Simulation summary

- PbCd4Se5 (I4/mmm): DFT-PBEsol minimum optical phonon frequency ω_min at the Γ point (imaginary modes negative) 15.17 cm-1
- HfMo2N (Cmmm): PET-OMat-S (machine-learned potential) minimum optical phonon frequency ω_min at the Γ point (imaginary modes negative) 90.23 cm-1
- ZrNbGa2Sb2 (P4mm): DFT (r2SCAN) minimum optical phonon frequency ω_min at the Γ point (imaginary modes negative) 78.74 cm-1
- V2Tl (I4/mmm), at the lattice parameters of Nb2Tl: hybrid DFT (HSE06) minimum optical phonon frequency ω_min at the Γ point (imaginary modes negative) 86.61 cm-1
- Mg2Zn2S3Se (Pm): DFT-PBEsol minimum optical phonon frequency ω_min at the Γ point (imaginary modes negative) 62.58 cm-1, mean clamped-ion dielectric constant 5.256, directionally averaged long-wavelength refractive index 2.293
- alpha-silicon nitride, [0001], [11-20] shear strain component = +6.75%: DFT-PBEsol minimum optical phonon frequency ω_min at the Γ point (imaginary modes negative) 189.1 cm-1, mean clamped-ion dielectric constant 4.362, directionally averaged long-wavelength refractive index 2.088 [measured: unstrained Si3N4 (amorphous): electronic permittivity = 3.8; unstrained Si3N4 (α, P31c): refractive index = 2.1 (single crystal)]
- TiMnRhSn (F-43m), on the lattice of TiMnRhGe: DFT (r2SCAN) minimum optical phonon frequency ω_min at the Γ point (imaginary modes negative) 261.3 cm-1
- Sr2Se3 (I4_1md): DFT (LDA) minimum optical phonon frequency ω_min at the Γ point (imaginary modes negative) 13.61 cm-1
- VZrCN (I4_1md): SevenNet-l3i5 (machine-learned potential) minimum optical phonon frequency ω_min at the Γ point (imaginary modes negative) -151.2 cm-1
- PdAu2Zn2 (R-3m): MACE-MPA-0 (machine-learned potential) minimum optical phonon frequency ω_min at the Γ point (imaginary modes negative) 81.05 cm-1
- BaHg2 (Imma), on the lattice of BaIn2: SevenNet-l3i5 (machine-learned potential) minimum optical phonon frequency ω_min at the Γ point (imaginary modes negative) 15.90 cm-1
- In4NP2As (Pm): DFT (r2SCAN) minimum optical phonon frequency ω_min at the Γ point (imaginary modes negative) 47.36 cm-1
- InGa2BP4 (R3m), +1% (0001) biaxial strain: PET-OMat-S (machine-learned potential) minimum optical phonon frequency ω_min at the Γ point (imaginary modes negative) 49.93 cm-1
- WPt2Cu (P4/mmm): EAM (force field) minimum optical phonon frequency ω_min at the Γ point (imaginary modes negative) 70.39 cm-1
- ScGaAlN3 (P3m1): DFT (r2SCAN) minimum optical phonon frequency ω_min at the Γ point (imaginary modes negative) 141.3 cm-1, mean phonon thermal conductivity κph at a temperature of 300 K 11.00 W/m·K, κL perpendicular to c at 300 K 12.07 W/m·K, c-axis component of the lattice thermal conductivity tensor at 300 K 8.849 W/m·K, average κL at 300 K (isotopically pure) 11.04 W/m·K
- Cd2Be4S3Se3 (P3m1): hybrid DFT (HSE06) minimum optical phonon frequency ω_min at the Γ point (imaginary modes negative) 35.48 cm-1
- MgSnTeO6 (P312): DFT-PBEsol minimum optical phonon frequency ω_min at the Γ point (imaginary modes negative) 106.6 cm-1, mean clamped-ion dielectric constant 3.878, directionally averaged long-wavelength refractive index 1.969, birefringence (ne − no) -0.198
- YAgSe2 (C2): DFT-PBEsol minimum optical phonon frequency ω_min at the Γ point (imaginary modes negative) 46.97 cm-1, mean clamped-ion dielectric constant 9.627, directionally averaged long-wavelength refractive index 3.103
- TaNb2N3 (P4/mmm): WC minimum optical phonon frequency ω_min at the Γ point (imaginary modes negative) 138.6 cm-1
- wurtzite boron nitride: DFT (LDA) minimum optical phonon frequency ω_min at the Γ point (imaginary modes negative) 475.4 cm-1, mean clamped-ion dielectric constant 4.576, directionally averaged long-wavelength refractive index 2.139, birefringence (ne − no) 0.036 [measured: BN (F-43m): refractive index = 2.1 (300 K, infrared); BN (hexagonal layered (hBN), P63/mmc): size of the birefringence = 0.9 (single crystal, at 250 nm, optically negative, imaging spectroscopic ellipsometry); BN (zincblende, F-43m): electronic permittivity = 4.5]
- PdAuCoSn2 (P3m1): hybrid DFT (HSE06) minimum optical phonon frequency ω_min at the Γ point (imaginary modes negative) 84.10 cm-1
- Ba3CdO4 (Cmmm): PBEsol+D3 minimum optical phonon frequency ω_min at the Γ point (imaginary modes negative) -106.1 cm-1
- NaTbO2 (I41/amd), +1% biaxial strain in the (001) plane, other dimensions held: PET-OMat-S (machine-learned potential) minimum optical phonon frequency ω_min at the Γ point (imaginary modes negative) 78.50 cm-1
- V5Mg (Cmmm), at the lattice parameters of V5Al: hybrid DFT (HSE06) minimum optical phonon frequency ω_min at the Γ point (imaginary modes negative) 147.2 cm-1